Computed values

Crystal, Symmetry, Case, measured, Theory, Remark, Result
B₄TbV, "Pbam, orthorhombic", -, -, r2SCAN meta-GGA, -, rigidity modulus 203 GPa; modulus of elasticity in tension 464 GPa; transverse contraction ratio 0.14; theoretical density 6.97 g/cm^3; bulk modulus 214 GPa; A^U 0.18
Cr₀.₃₇₅Mg₀.₆₂₅S, "Fm3̄m, cubic", disordered solid solution, -, r2SCAN meta-GGA, -, ΔEf -1.3 eV per atom
ordered Hg₀.₂₅Cd₀.₇₅Cl₂, "R3̄m, rhombohedral", -, -, r2SCAN + spin-orbit coupling, -, magnitude of the valence-band spin splitting 0.00 meV; valence-band spin-splitting coefficient α 0.00 eV Å; CB spin splitting 0.00 meV; CB spin-splitting coefficient α 0.00 eV Å
alpha-quartz SiO2, P3221, Al on Si's site next to Ge on Si's site, -, HSE06 hybrid DFT, -, total magnetic moment in charge state 0 1 μB
C2/m NbAs2(10-1) on Fm-3m CaTe(100), -, -, -, r2SCAN+rVV10, -, minimum atom–atom distance between film and substrate 2.91 Å; interface dipole (ID) 0.717 eV
Mn3Au11, C2/m, -, -, r2SCAN meta-GGA, -, manganese 3d occupation number per atom 5.5; band center ε_3d − EF of occupied Mn states -3.47 eV; gold 5d occupation number per atom 9.7; band center ε_5d − EF of occupied Au states -4.62 eV
B₆RuTb₂, "Pbam, orthorhombic", -, -, r2SCAN meta-GGA, -, D(EF) 0.084 per eV per atom
O₆₀Sc₄₀ glass, -, "phosphorus incorporated on the scandium site (P_{Sc}), mean across sites", -, HSE06 hybrid DFT, this method failed its lab check; a learned potential made the glass, effective correlation energy U for charge state +1 -2.20 eV
Be₁₉Rh₄₀Si₂₁, "I4/m, tetragonal", -, -, r2SCAN meta-GGA, -, volume 12 Å^3/atom
CuInMg₄, "C2/c, monoclinic", -, -, r2SCAN meta-GGA, -, ΔEf -0.1 eV per atom
CaCu₃O₁₂Tc₄, "Im3̄, cubic", -, -, r2SCAN+U+rVV10, -, ΔEf -1.7 eV per atom
MgGeP2, I-42d, (001) surface, -, r2SCAN meta-GGA, -, surface energy γ 1.0 J/m²
V4Mo3Sn, P4/mmm, -, -, r2SCAN meta-GGA, -, plasma frequency 2.95 eV; √⟨v_F²⟩ 3.18 ×10⁵ m/s; ρ0λ product 19.8 ×10⁻¹⁶ Ω m²; lowest plasma frequency ωp 2.62 eV; maximum plasma frequency 3.51 eV; best-axis ρλ 14.5 ×10⁻¹⁶ Ω m²
Au₃In, "Pm3̄m, cubic", -, Au3In (Pmmn): volume 17.98 Å³/atom (diffraction), HSE06 hybrid DFT, -, volume 18 Å^3/atom
CeSbN, P4/nmm, -, -, r2SCAN meta-GGA, -, absorptive part of the interband relative permittivity at 0.5 eV 37; absorptive part of the interband relative permittivity at 0.75 eV 40; absorptive part of the interband relative permittivity at 1 eV 42; absorptive part of the interband relative permittivity at 1.25 eV 23; absorptive part of the interband relative permittivity at 1.5 eV 18; absorptive part of the interband relative permittivity at 2 eV 19
HgPb₄S₅, "R3̄m, rhombohedral", -, -, r2SCAN meta-GGA, -, harmonic average of the effective mass of holes over crystal directions 0.360 m₀
CrIr₅Ru₂, "Fmm2, orthorhombic", -, -, r2SCAN meta-GGA, "metallic, and in good metals electrons carry most of the heat", K/G 1.93; longitudinal speed of sound 5.53 km s⁻¹; vt 3.06 km s⁻¹; vm 3.41 km s⁻¹; θD 423 K; theoretical minimum κL 1.1 W/m-K
monoclinic HfO2, P21/c, Sr on Hf's site next to Ta on Hf's site, -, r2SCAN meta-GGA, -, trap level Et − Ev (−/0) 0.29 eV; trap level Et − Ev (2−/−) 4.26 eV
Cu₄Ga₂Sr, "I4/mcm, tetragonal", -, -, r2SCAN meta-GGA, -, CIE 1976 lightness 74; a* (CIELAB colour) 7; b* value 2; CIELAB chroma C* 8
BBeLiO₃, "P1̄, triclinic", temp. 300 K, -, r2SCAN meta-GGA, -, κ-weighted median phonon group velocity for transport along the least conductive direction 2.6 km s⁻¹; median τ of heat-carrying phonons along the direction of lowest κ 13 ps
Cr₅S₈Zn, "I4̄m2, tetragonal", -, -, r2SCAN meta-GGA, -, vibrational contribution to the free energy at 50 K 46 meV/atom; vibrational contribution to the free energy at 100 K 44 meV/atom; vibrational contribution to the free energy at 200 K 32 meV/atom; vibrational contribution to the free energy at 298 K 11 meV/atom; vibrational contribution to the free energy at 600 K -93 meV/atom; vibrational contribution to the free energy at 1000 K -290 meV/atom
BaTaP2, R-3m, -, -, vdW-DF-C09, -, density of states within about 0.2 eV of the Fermi energy 0.560 states/eV per atom; average band velocity magnitude at EF 4.299 10⁵ m/s
AgBaSSe₂Y, "Cmcm, orthorhombic", temp. 600 K, -, r2SCAN+rVV10, -, lattice contribution to the thermal conductivity parallel to a 1.5 W/m-K; κph ∥ b 0.92 W/m-K; LTC along the c-axis 1.3 W/m-K
ZnZr₇, "Fm3̄m, cubic", -, -, r2SCAN meta-GGA, -, D(EF) 1.59 per eV per atom